Simulation summary

Mn4Nb2O9 in Cc / r2SCAN+U / Bader partial charge averaged over Mn sites: 1.55 e / Bader partial charge averaged over Nb sites: 2.82 e / Bader partial charge averaged over O sites: -1.32 e
Ba(PF6)2 in P-4m2 / r2SCAN+rVV10 / ΔE_hull: 17 meV per atom / cohesive energy per atom: 4.49 eV/atom / crystal density: 3.21 g/cm³
AlB2-type chromium diboride, +2% equibiaxial strain in (0001), other strain components zero / BLYP+SOC / net magnetization: 0.41 μB per atom
C₄H₅BrN₂O in P-1, 3 GPa / r2SCAN+D3(BJ) / mean atomic volume: 9.3 A^3/atom [measured: C4H5BrN2O (P-1) at ambient pressure: volume = 11.53 Å³/atom (293 K, diffraction)]
FrAu₃S₂ in P-3m1 / TM / formation enthalpy: -0.40 eV/atom
Au₂O₃(010) covered by Ca₂Ta₂O₇(110) / r2SCAN+rVV10 / separation work: 1.50 J/m2 / smallest cross-interface atomic separation: 1.98 Å / interface dipole potential step ΔV: -0.58 eV
K₂ZnCr₄O₁₄·2H₂O in P-1, free holes / r2SCAN + SOC (remark: The holes are so heavy that they may hop rather than move in bands, which the calculation assumes) / Seebeck coefficient α for a doping density of 1e+18/cm³ at 600 K: 813 μV K⁻¹ / Seebeck coefficient α for a doping density of 1e+19/cm³ at 600 K: 615 μV K⁻¹ / Seebeck coefficient α for a doping density of 1e+20/cm³ at 600 K: 416 μV K⁻¹ / Seebeck coefficient α for a doping density of 1e+21/cm³ at 600 K: 219 μV K⁻¹
cubic TaN(100) covered by LaPt₂(110) / r2SCAN+rVV10 / separation work: 2.12 J/m2 / smallest cross-interface atomic separation: 2.46 Å / CPD: 0.237 eV
La2CoB10 in Pbam / r2SCAN (remark: metallic, and in good metals electrons carry most of the heat) / B/G ratio: 1.17 / vl: 8.61 km s⁻¹ / shear wave velocity: 5.44 km s⁻¹ / Debye-averaged speed of sound: 5.99 km s⁻¹ / θ_Debye: 816 K / minimum lattice thermal conductivity: 2.3 W m-1 K-1
TbCo₂B₂ (001) surface in I4/mmm, half a layer of Tb termination above B / r2SCAN / half the trace of the surface stress tensor (tensile positive): 1.1 N/m
amorphous B46Al28Si26 oxynitride with 50% N / r2SCAN+rVV10 (remark: a learned potential made the glass) / vL: 7.78 km s⁻¹ / transverse acoustic velocity: 4.35 km s⁻¹
Ti₃Ni (001) surface in Cmcm, 8.2-Å-thick slab / r2SCAN / work function φ: 3.91 eV
tetragonal rubidium hexaiodotellurate, neutral missing Te atom (V_Te), 36-site supercell, all Δμ = 0 relative to the elemental phases / LDA (remark: doubtful: it includes the strain energy of another functional's geometry) / E_form: 2.58 eV
Y₃Au₃Bi₄ in I-43d / r2SCAN+rVV10 and r2SCAN / ν of the strongest IR band: 125 1/cm / intensity of the strongest IR band: 1286 km/mol / total IR intensity: 1511 km/mol / ωLO,max: 151 1/cm
SrSiSO₆ in P312 / r2SCAN / mean atomic volume: 11.1 A^3/atom
ScHfTa2C4 in P2/m / r2SCAN / G: 213 GPa / Young modulus: 506 GPa / Poisson ratio: 0.19 / crystal density: 11.2 g/cm³ / bulk modulus (K): 271 GPa / elastic anisotropy (universal index): 0.02